{"compound": "C10H8Br2N2Pd", "space_group": "C2/c", "method": "r²SCAN+rVV10", "calculated direct band gap [eV]": 2.17}
{"compound": "Au₂CuF₁₂", "space_group": "C2/c", "method": "r²SCAN+U", "calculated direct band gap [eV]": 1.84, "calculated band-gap energy (incl. SOC) [eV]": 1.83}
{"compound": "Na2SrIn2O5", "space_group": "C2/m", "method": "r²SCAN", "calculated direct band gap [eV]": 2.84}
{"compound": "Ge₄O₄Se₆Si", "space_group": "I4̄", "method": "HSE", "calculated direct band gap [eV]": 3.33}
{"compound": "NaS₂Y", "space_group": "R3̄m", "method": "HSE", "calculated direct band gap [eV]": 4.17, "calculated band-gap energy (incl. SOC) [eV]": 3.23, "experiment": "NaS2Y (R-3m): band gap 4.01 eV (doped, band edge in photoluminescence excitation)"}
{"compound": "mackinawite (FeS)", "space_group": "P4/nmm", "method": "r²SCAN", "calculated direct band gap [eV]": 0.75, "experiment": "FeS (P-62c): band gap 0.1 eV (p-type)"}
{"compound": "BaLiMgSbTe", "space_group": "Pnma", "method": "HSE06+D3", "calculated direct band gap [eV]": 1.43, "mass per unit volume [g cm⁻³]": 4.91, "energy relative to competing phases [meV per atom]": 26}
{"compound": "B₂BiKO₆Sr", "space_group": "P2₁/m", "method": "HSE", "calculated direct band gap [eV]": 4.42}
{"compound": "K2Te", "space_group": "Fm-3m", "method": "rVV10", "calculated direct band gap [eV]": 1.91}
{"compound": "Ho₂O₆Rb₃Tm", "space_group": "C2/m", "method": "HSE", "remark": "4f levels left out", "calculated direct band gap [eV]": 5.22}
{"compound": "matlockite-type BaBrF", "space_group": "P4/nmm", "method": "GW (G0W0@r²SCAN)", "calculated direct band gap [eV]": 7.72, "quasiparticle renormalization factor Z at the VBM": 0.82, "QP weight at the CBM": 0.86, "calculated band-gap energy (incl. SOC) [eV]": 7.54, "calculated min. direct gap (incl. SOC) [eV]": 7.54, "experiment": "optical gap 7.6 eV (excitation spectrum threshold), band gap 8.3 eV (excitation spectrum threshold)"}
{"compound": "beta-SnSe", "space_group": "Cmcm", "method": "HSE", "calculated direct band gap [eV]": 0.72, "calculated band-gap energy (incl. SOC) [eV]": 0.45, "calculated min. direct gap (incl. SOC) [eV]": 0.67, "experiment": "SnSe (B29, Pnma): band gap 0.88 eV; SnSe (orthorhombic layered Pmcn, Pnma): smallest direct gap 1.05 eV (300 K, polarised white-light reflection/transmission)"}
{"compound": "CuF₅Ga", "space_group": "Immm", "method": "HSE", "calculated direct band gap [eV]": 4.73}
{"compound": "YbCd4O(BO3)3", "space_group": "Cm", "method": "HSE", "calculated direct band gap [eV]": 3.88}
{"compound": "CeCs₂F₁₂V₃", "space_group": "R3̄m", "method": "HSE", "calculated direct band gap [eV]": 0.10}
{"compound": "BaBi4Ti2Sn2O15", "space_group": "Cmc21", "method": "HSE", "calculated direct band gap [eV]": 3.58}
{"compound": "Co₂IrRhSi₂Ti₂", "space_group": "P4̄m2", "method": "HSE", "calculated direct band gap [eV]": 1.14}
{"compound": "BLiO₃Rb₂", "space_group": "C2", "method": "r²SCAN", "calculated direct band gap [eV]": 4.24}
{"compound": "Fr₃MnO₄", "space_group": "Imm2", "method": "HSE", "calculated direct band gap [eV]": 3.80, "calculated band-gap energy (incl. SOC) [eV]": 3.75}
{"compound": "Br₂Fr₃I", "space_group": "P3̄m1", "method": "HSE", "calculated direct band gap [eV]": 4.56, "calculated band-gap energy (incl. SOC) [eV]": 4.22, "calculated min. direct gap (incl. SOC) [eV]": 4.22}
{"compound": "NH₄Ho(SO₄)₂·H₂O", "space_group": "P2₁/c", "method": "HSE", "remark": "4f levels left out", "calculated direct band gap [eV]": 7.59}
{"compound": "O₃Te", "space_group": "Pnna", "method": "r²SCAN", "calculated direct band gap [eV]": 2.20, "calculated band-gap energy (incl. SOC) [eV]": 2.21, "experiment": "O3Te (VF3-type rhombohedral (phase I, beta-O3Te), R-3c): band gap 3.25 eV (powder)"}
{"compound": "α-SnS", "space_group": "Pnma", "method": "HSE", "calculated direct band gap [eV]": 1.48, "experiment": "smallest direct gap 1.3 eV (orthorhombic, bulk)"}
{"compound": "Br₃Cu", "space_group": "P1̄", "method": "HSE", "calculated direct band gap [eV]": 0.32, "calculated band-gap energy (incl. SOC) [eV]": 0.09, "calculated min. direct gap (incl. SOC) [eV]": 0.31}